Calculated properties

Compound  Symmetry  Case  Theory  Remark  Result  lab value
monoclinic ordered Sc₀.₅In₀.₅N  Pm, no. 6  substitutional Si impurity at the In site (Si(In)) (site 1 of 3), 1 in every 6 substituted  hybrid DFT (HSE06)  -  theoretical widest gap near the Fermi level 2.259 eV; theoretical gap between filled and empty levels 0.000 eV  -
triclinic C₁₇H₁₃F₄NO  P1̄, no. 2  -  r2SCAN+rVV10  -  electrons per atom (filled shells, C 2p) 2.7; band centre from the valence band top (filled shells, C 2p) -5.27 eV; electrons per atom (filled shells, H 1s) 0.7; band centre from the valence band top (filled shells, H 1s) -5.80 eV; electrons per atom (filled shells, O 2p) 4.3; band centre from the valence band top (filled shells, O 2p) -5.00 eV  -
monoclinic HfO₂  P2₁/c, no. 14  complex formed by a substitutional Mg impurity at the Hf site and a substitutional N impurity at the O site (Mg(Hf)–N(O))  hybrid DFT (HSE06)  the host may rearrange around Mg_Hf–N_O(+5); Mg_Hf–N_O(+5) may not be converged; the host may rearrange around Mg_Hf(+2); the host may rearrange around N_O(+6); N_O(+6) may not be converged  binding energy (positive if they attract) (Fermi level at the host's own trapped hole's level) 1.35 eV  -
cubic PtAg₃  Pm3̄m, no. 221  +1% (111) biaxial strain  mBEEF  -  density of states within about 0.2 eV of the Fermi level 0.298 states/eV per atom; mean Fermi velocity 9.339 10⁵ m/s; energy relative to the unstrained cell 1.982 meV/atom; mean in-plane stress, positive in tension 1.894 GPa  -
tetragonal HfZrZnIn  I4/mmm, no. 139  -  hybrid DFT (HSE06)  without LO-TO splitting  top optical phonon 205 cm-1  -
rhombohedral Fe₄Co₃  R3̄m, no. 166  -  DFT (r2SCAN)  -  states at the Fermi level 0.47 per eV per atom  -
hexagonal SnSeS  P6₃mc, no. 186  at a temperature of 600 K  r2SCAN+rVV10  -  lattice thermal conductivity within one 100 nm grain (a) 4.0 W/(m K); lattice thermal conductivity within one 100 nm grain (b) 4.0 W/(m K); lattice thermal conductivity within one 100 nm grain (c) 0.47 W/(m K)  -
rhombohedral ZrTiSnS₆  R3̄, no. 148  R3̄ ordering, 0% unlike pairs  PET-OMAD-S+D3(BJ) (machine-learned potential)  doubtful: it relaxed to a cell whose proportions differ from the given one's by over 8%  energy of formation -1.20 eV/atom  -
orthorhombic AgAlS₂  Ama2, no. 40  -  hybrid DFT (HSE06)  -  theoretical band gap 1.25 eV  AgAlS2 (I-42d): band gap = 3.19 eV (the energy of the direct band-edge exciton, at 300 K, by thermoreflectance spectroscopy, on a single crystal)
tetragonal Sr₄GeTe₅  I4, no. 79  -  r2SCAN+rVV10  -  nearest neighbours (Ge–Te) 2.76 Å; nearest neighbours (Sr–Te) 3.28 Å  -
hexagonal TiCo₆Sn₆  P6/mmm, no. 191  -  DFT (r2SCAN)  -  field gradient Vzz (Ti) -0.18 ×10²¹ V/m²; field gradient's asymmetry (Ti) 0.00; quadrupole coupling size (Ti) 1.08 MHz; highest NQR line (Ti) 0.231 MHz; field gradient Vzz (Co) 5.65 ×10²¹ V/m²; field gradient's asymmetry (Co) 0.58  -
orthorhombic Sr₅As₄  Cmce, no. 64  -  HSE06 + SOC  -  undoped conductivity over relaxation time (600 K) 0.00067 ×10¹⁸ per Ω m s; undoped conductivity over relaxation time (900 K) 0.029 ×10¹⁸ per Ω m s  -